Computed values

ZnNiLa (No. 189) / r²SCAN / plasma frequency: 3.6 eV / Fermi velocity vF (rms): 0.36 ×10⁶ m/s / Allen–Dynes logarithmically averaged phonon energy: 9.5 meV / coupling-weighted RMS phonon energy: 11 meV / λ⟨(ħω)²⟩: 110 meV² / phonon energy at which the cumulative electron-phonon coupling λ(ω) reaches half its total: 9.3 meV
SrGa2 (P6/mmm) / r²SCAN / plasma frequency: 3.9 eV / Fermi velocity vF (rms): 0.62 ×10⁶ m/s / spin-summed density of states at the Fermi energy: 0.39 per eV per atom / electron-phonon coupling strength: 0.35 / transport EPC parameter: 0.37 / energy below which phonons contribute 50% of the transport coupling constant λtr: 12 meV
Hg7Rb2 (No. 164) / PBEsol + SOC / plasma frequency: 4.0 eV / Fermi velocity vF (rms): 0.73 ×10⁶ m/s / Allen–Dynes logarithmically averaged phonon energy: 3.8 meV / coupling-weighted RMS phonon energy: 4.9 meV / λ⟨(ħω)²⟩: 17 meV² / phonon energy at which the cumulative electron-phonon coupling λ(ω) reaches half its total: 3.7 meV
Ga2Y2Te (No. 166) / r²SCAN / plasma frequency: 2.4 eV / Fermi velocity vF (rms): 0.59 ×10⁶ m/s / spin-summed density of states at the Fermi energy: 0.15 per eV per atom / electron-phonon coupling strength: 0.12 / transport EPC parameter: 0.14 / energy below which phonons contribute 50% of the transport coupling constant λtr: 19 meV
In7Mg (No. 225) / r²SCAN / plasma frequency: 8.4 eV / Fermi velocity vF (rms): 1.34 ×10⁶ m/s / Allen–Dynes logarithmically averaged phonon energy: 6.4 meV / coupling-weighted RMS phonon energy: 8.5 meV / λ⟨(ħω)²⟩: 62 meV² / phonon energy at which the cumulative electron-phonon coupling λ(ω) reaches half its total: 6.2 meV
TlPd5As (No. 123) / r²SCAN / ωp (E ∥ a): 3.0 eV / ħω_p,c: 3.5 eV
ThNiSi (I41md) / PBEsol + SOC / plasma frequency: 2.9 eV / Fermi velocity vF (rms): 0.25 ×10⁶ m/s / Allen–Dynes logarithmically averaged phonon energy: 13 meV / coupling-weighted RMS phonon energy: 18 meV / λ⟨(ħω)²⟩: 210 meV² / phonon energy at which the cumulative electron-phonon coupling λ(ω) reaches half its total: 11 meV
CaNi2As2 (I4/mmm) / r²SCAN / plasma frequency: 4.9 eV / Fermi velocity vF (rms): 0.58 ×10⁶ m/s / Allen–Dynes logarithmically averaged phonon energy: 9.2 meV / coupling-weighted RMS phonon energy: 14 meV / λ⟨(ħω)²⟩: 110 meV² / phonon energy at which the cumulative electron-phonon coupling λ(ω) reaches half its total: 8.5 meV; vs experimental value: plasma energy = 4.34 eV (single crystal, in the basal plane, 300 K, ab-plane reflectance)
NbTaZr2Ge2 (No. 71) / r²SCAN / ωp (E ∥ a): 4.7 eV / Drude plasma frequency along b: 4.7 eV / ħω_p,c: 3.5 eV
SnMnCo2 (No. 225) / PBEsol / majority-spin plasma energy: 4.6 eV / majority-spin DOS at EF: 0.29 per eV per atom / e–ph coupling parameter λ_maj of majority-spin electrons: 0.17 / majority-spin transport electron-phonon coupling constant: 0.18 / plasma frequency of the minority-spin carriers: 0.50 eV / minority-spin density of states at the Fermi level: 0.025 per eV per atom
Hf2S (No. 194) / r²SCAN / plasma frequency: 3.0 eV / Fermi velocity vF (rms): 0.41 ×10⁶ m/s / Allen–Dynes logarithmically averaged phonon energy: 15 meV / coupling-weighted RMS phonon energy: 19 meV / λ⟨(ħω)²⟩: 110 meV² / phonon energy at which the cumulative electron-phonon coupling λ(ω) reaches half its total: 14 meV
ZrP2 (No. 62) / r²SCAN / plasma frequency: 2.3 eV / Fermi velocity vF (rms): 0.53 ×10⁶ m/s / Allen–Dynes logarithmically averaged phonon energy: 25 meV / coupling-weighted RMS phonon energy: 29 meV / λ⟨(ħω)²⟩: 150 meV² / phonon energy at which the cumulative electron-phonon coupling λ(ω) reaches half its total: 30 meV
Al2Pt5Y (No. 139) / r²SCAN / plasma frequency: 4.1 eV / Fermi velocity vF (rms): 0.72 ×10⁶ m/s / Allen–Dynes logarithmically averaged phonon energy: 12 meV / coupling-weighted RMS phonon energy: 18 meV / λ⟨(ħω)²⟩: 48 meV² / phonon energy at which the cumulative electron-phonon coupling λ(ω) reaches half its total: 12 meV
GaInRh4Sc2 (No. 123) / r²SCAN / plasma frequency: 3.0 eV / Fermi velocity vF (rms): 0.61 ×10⁶ m/s / spin-summed density of states at the Fermi energy: 0.14 per eV per atom / electron-phonon coupling strength: 0.07 / transport EPC parameter: 0.07 / energy below which phonons contribute 50% of the transport coupling constant λtr: 18 meV
IrZr2Si2 (No. 127) / r²SCAN / plasma frequency: 2.3 eV / Fermi velocity vF (rms): 0.27 ×10⁶ m/s / spin-summed density of states at the Fermi energy: 0.46 per eV per atom / electron-phonon coupling strength: 0.35 / transport EPC parameter: 0.38 / energy below which phonons contribute 50% of the transport coupling constant λtr: 18 meV
D024 Pd3Zr / r²SCAN / plasma frequency: 2.9 eV / Fermi velocity vF (rms): 0.51 ×10⁶ m/s / spin-summed density of states at the Fermi energy: 0.20 per eV per atom / electron-phonon coupling strength: 0.12 / transport EPC parameter: 0.12 / energy below which phonons contribute 50% of the transport coupling constant λtr: 18 meV